Ba3Ga2Ge4O14 in P321, at 600 K / r²SCAN / κL along a in a single 100 nm grain: 1.6 W/m-K / κL ∥ b (within one 100 nm grain): 1.6 W/m-K / grain-interior phonon thermal conductivity parallel to c at 100 nm grain size: 2.1 W/m-K
NaP₁₅ in No. 2, Si at the P position, 2i site at (0.34, 0.69, 0.93), under the growth conditions most favorable for the defect / r2SCAN+rVV10 with HSE06 band edges (remark: further charges may be stable) / formation energy at the VBM for charge state 0: 1.37 eV / formation energy at the VBM for charge state -1: 2.30 eV
LuI₃ in No. 194, I vacancy / the study of a defect in DD-RSH-CAM (with r2SCAN+rVV10's lattice and size correction) / deepest defect level from the nearest band edge (DD-RSH-CAM): 0.75 eV / DD-RSH-CAM donor ionisation energy E_CBM − ED of the anion vacancy: 0.75 eV
TlCuNpSe₃ in No. 63 / r2SCAN+rVV10 / energy above hull (E_hull): 0.0 meV per atom / cohesive energy Ec: 4.30 eV atom⁻¹ / calculated density: 8.00 g/cc / formation energy per atom including spin-orbit coupling: -1.019 eV atom⁻¹
K2MgCoH6 in P-3m1 / MACE-MPA-0 (machine-learned potential) / lowest Γ-point phonon frequency excluding acoustic modes (imaginary reported as negative): 90.35 cm-1
VSbO₄ in No. 15, carriers: holes / HSE06 with spin-orbit coupling where it matters, at 300 K / HSE06 density-of-states hole mass mdh: 3.69 mₑ
AgBSe₂ in No. 15 / r2SCAN+rVV10 / elastic stiffness C11: 102 GPa / elastic stiffness C12: 21.4 GPa / elastic stiffness C13: 60.9 GPa / elastic stiffness C22: 23.3 GPa / elastic stiffness C23: 12.5 GPa / elastic stiffness C33: 66.5 GPa
CrMnIrGa in No. 216 / r²SCAN / bare conduction-electron plasma energy Ep: 4.09 eV / ħω of the lowest plasmon: 16.15 eV / solar absorptance of an opaque sample: 51 % / daylight transmittance of a 10 nm film: 24 % / average imaginary part of the interband relative permittivity (800–2500 nm): 15
RhCu₂Zn₆ in No. 12 / r²SCAN / principal EFG component Vzz at the Rh site: 3.31 ×10²¹ V/m² / Rh quadrupolar asymmetry parameter ηQ: 0.23 / principal EFG component Vzz at the Cu site: 2.31 ×10²¹ V/m² / Cu quadrupolar asymmetry parameter ηQ: 0.05 / unsigned quadrupole coupling constant (QCC) of Cu: 12.3 MHz / Cu NQR frequency ν_NQR (highest line): 6.14 MHz
Pd₅Cu₂Bi in No. 139 / r²SCAN / principal EFG component Vzz at the Cu site: 0.48 ×10²¹ V/m² / Cu quadrupolar asymmetry parameter ηQ: 0.00 / unsigned quadrupole coupling constant (QCC) of Cu: 2.57 MHz / Cu NQR frequency ν_NQR (highest line): 1.29 MHz / principal EFG component Vzz at the Bi site: -5.72 ×10²¹ V/m² / Bi quadrupolar asymmetry parameter ηQ: 0.00
portlandite Ca(OH)₂ / r2SCAN+D3, Reuss's bound, as under hydrostatic pressure / bulk modulus B0: 39 GPa [expt.: bulk modulus = 39.6 GPa (trigonal portlandite (brucite group), single crystal, Brillouin spectroscopy)]
TeBr4 in P-1, neutral Te interstitial, 30-atom cell / HLE17 / theoretical width of the largest electronic gap close to EF: 1.260 eV / theoretical energy separation between the highest filled and lowest empty states: 1.260 eV
La₃CuAu₂In₃ in No. 189 / r²SCAN / spectral width of the indefinite-permittivity range: 0.00 eV / average imaginary part of the interband relative permittivity (800–2500 nm): 45
NbSeI in No. 160 / r2SCAN+rVV10 / theoretical electronic band gap: 0.6 eV
ScHfAu in P4mm / r²SCAN / bulk modulus B0: 108 GPa
TlTmGeCl6 in P312 / r2SCAN+rVV10 / CBM effective mass: 1.50 mₑ
FeCoAl₂ in No. 139, (101) facet, outermost layer a half-occupied layer of Fe, subsurface Al / r²SCAN / half the trace of the surface stress tensor (tensile positive): 2.5 N/m
CaSnS₂ in No. 11 / r2SCAN+rVV10 / root-mean-square displacement of sulfur atoms along a at 298 K: 0.102 Å / rms displacement u_rms of S along [010] at T = 298 K: 0.094 Å / rms vibrational amplitude of sulfur in the c direction at 298 K: 0.097 Å
Pt2Ga3 on CdS(000-1) / r²SCAN / γ_int: 0.59 J m-2
W(100) [Pm3̄n] on ThTe(110) [Pm3̄m] / r2SCAN+rVV10 / ideal work of separation (W_sep): 3.01 J m-2 / shortest interfacial contact distance: 2.80 Å / contact potential difference V_CPD: 2.52 eV
VCr3 in Cmcm / r2SCAN with spin–orbit coupling / magnetocrystalline anisotropy coefficient: 0.058 MJ/m³ / E_MAE: 0.0047 meV per magnetic atom / spin part of the magnetisation: 0.12 T
Sr2ZnUO6 in P21/c / r2SCAN shifted to the HSE06 gap with spin–orbit coupling / refractive index (589 nm, 13° from c): 2.04 / refractive index for 589 nm light polarised parallel to the b-axis: 2.04 / refractive index at 589 nm in a direction 23° from the a axis: 2.05
LaCo₄B₄ in No. 86, (310) facet, NM calculation / r²SCAN / E_vac − EF: 4.0 eV
crystalline HfTa/amorphous HfO₂ interface, with 7 O/nm² at the interface / r2SCAN with HSE06 band edges (remark: a learned potential made the glass; doubtful) / Schottky barrier height for holes: 4.223 eV
IrSb₂ in No. 14, Te at the Sb position, Wyckoff 4e, fractional coordinates (0.16, 0.64, 0.32), defect formation energy minimized over allowed chemical potentials / r2SCAN with HSE06 band edges (remark: further charges may be stable) / formation energy at the VBM for charge state +1: -0.02 eV / formation energy at the VBM for charge state 0: 0.62 eV / formation energy at the VBM for charge state -1: 1.09 eV
WSnS₄ in No. 8, lattice parameters set to WSnSe₄ values / r2SCAN+rVV10 / near-Fermi-level density of states (DOS, window half-width ≈ 0.2 eV): 0.294 states/eV per atom
LaPd2GaSi in P4/nmm / r²SCAN / elastic stiffness C11: 175 GPa / elastic stiffness C12: 70.5 GPa / elastic stiffness C13: 109 GPa / elastic stiffness C33: 150 GPa / elastic stiffness C44: 52.0 GPa / elastic stiffness C66: 19.6 GPa
Sm₂Be₂GeO₇ in No. 113 / r²SCAN / splitting of the top two valence bands: 0.00 eV
Cs2PdF6 in P-3m1, at 10 GPa / GGA-PBEsol (remark: without LO-TO splitting) / highest optical phonon frequency at Γ: 610 cm-1
LaMo₆O₁₂ in No. 87 / HSE / cell volume per atom: 11 Å³ per atom
CuZnAs₂O₇ in No. 14 / r²SCAN / n-type DOS effective mass: 12 mₑ / effective density of states in the conduction band at 300 K: 1.1e+21 cm^-3 / energy separation to the next conduction band of the same spin: 0.00 eV / effective mass (holes): 36 mₑ / mh* (DOS): 12 mₑ / Nv at 300 K: 1.1e+21 cm^-3
CaPdPt₂B in No. 123 / r²SCAN / reflectivity (450 nm): 52 % / reflectivity (550 nm): 58 % / reflectivity (633 nm): 51 % / reflectivity (650 nm): 50 %